First-principles data

CuCrHfS4 (P2, monoclinic) by DFT-r2SCAN => Neel temperature 46 K, mean field temperature 88 K, Curie Weiss temperature 64 K, magnon bandwidth 23 meV, fastest magnon speed 3.0 km/s, slowest magnon speed 0.92 km/s
Pb3TcO6 (Cmc2_1, orthorhombic) by r2SCAN+rVV10 => Neel temperature 6.1 K, mean field temperature 10 K, Curie Weiss temperature -8.3 K, magnon bandwidth 9.5 meV, fastest magnon speed 4.5 km/s
LaCuO3 (P4/mbm, tetragonal) by DFT-r2SCAN (remark: With all its spins parallel, the crystal lies 68 meV per spin above this order in r2SCAN, which is far less than in the model. So its spins don't follow the model, and none of these values can be relied on) => Neel temperature 697 K, mean field temperature 912 K, Curie Weiss temperature -805 K, magnon bandwidth 533 meV, fastest magnon speed 200 km/s
BeNiPdO4 (Imma, orthorhombic) by r2SCAN+U => Neel temperature 19 K, mean field temperature 35 K, Curie Weiss temperature -6.5 K, magnon bandwidth 18 meV, fastest magnon speed 3.3 km/s
Li2CaMoCl8 (P-1, triclinic) by r2SCAN+U+rVV10 => Neel temperature 9.0 K, mean field temperature 14 K, Curie Weiss temperature 11 K, magnon bandwidth 6.8 meV, fastest magnon speed 0.81 km/s, slowest magnon speed 0.38 km/s
MgNi2F6 (P-31m, trigonal) by r2SCAN+U => Neel temperature 9.8 K, mean field temperature 17 K, Curie Weiss temperature 14 K, magnon bandwidth 8.3 meV, fastest magnon speed 0.43 km/s, slowest magnon speed 0.29 km/s
GaCr5S8 (Cm, monoclinic) by DFT-r2SCAN => Neel temperature 127 K, mean field temperature 238 K, Curie Weiss temperature -16 K, magnon bandwidth 60 meV, fastest magnon speed 7.0 km/s, slowest magnon speed 5.6 km/s
Mg2NiWO6 (P2_1/c, monoclinic) by r2SCAN+U => Neel temperature 19 K, mean field temperature 28 K, Curie Weiss temperature -37 K, magnon bandwidth 8.3 meV, fastest magnon speed 5.4 km/s, slowest magnon speed 3.9 km/s
MnSe5 (P2/m, monoclinic) by r2SCAN+rVV10 => Neel temperature 168 K, mean field temperature 246 K, Curie Weiss temperature 14 K, magnon bandwidth 75 meV, fastest magnon speed 19 km/s, slowest magnon speed 8.7 km/s
ScZr2Co2 (P4/mbm) by DFT-r2SCAN => Neel temperature 462 K, mean field temperature 553 K, Curie Weiss temperature -121 K, magnon bandwidth 477 meV, slowest magnon speed 110 km/s
NaCrVO5 (C2/c, monoclinic) by r2SCAN+U => Neel temperature 81 K, mean field temperature 745 K, Curie Weiss temperature 714 K
Cs4Ni3F10 (Cmce, orthorhombic) by r2SCAN+U => Neel temperature 16 K, mean field temperature 82 K, Curie Weiss temperature -41 K, magnon bandwidth 24 meV, fastest magnon speed 3.7 km/s; vs observed: Néel temperature = 15 K
NaFeF3 (Cmcm, orthorhombic) by r2SCAN+U => Neel temperature 27 K, mean field temperature 57 K, Curie Weiss temperature -15 K, magnon bandwidth 10 meV, fastest magnon speed 2.6 km/s, slowest magnon speed 0.24 km/s; vs observed: Néel temperature = 48 K; NaFeF3 (Pnma): Curie-Weiss temperature = -124 K (from the magnetic susceptibility, on a powder)
Ca2AlRuO6 (P4/mmm, tetragonal) by DFT-r2SCAN => Neel temperature 335 K, mean field temperature 556 K, Curie Weiss temperature -528 K, magnon bandwidth 118 meV, fastest magnon speed 55 km/s, slowest magnon speed 33 km/s
CaLa2Cr2Ti2O12 (C2) by r2SCAN+U => Neel temperature 54 K, mean field temperature 71 K, Curie Weiss temperature -46 K, magnon bandwidth 21 meV, fastest magnon speed 8.9 km/s, slowest magnon speed 6.5 km/s
AgInF6 (R-3, rhombohedral) by DFT-r2SCAN => Neel temperature 28 K, mean field temperature 35 K, Curie Weiss temperature -28 K, magnon bandwidth 9.8 meV, fastest magnon speed 6.0 km/s, slowest magnon speed 3.6 km/s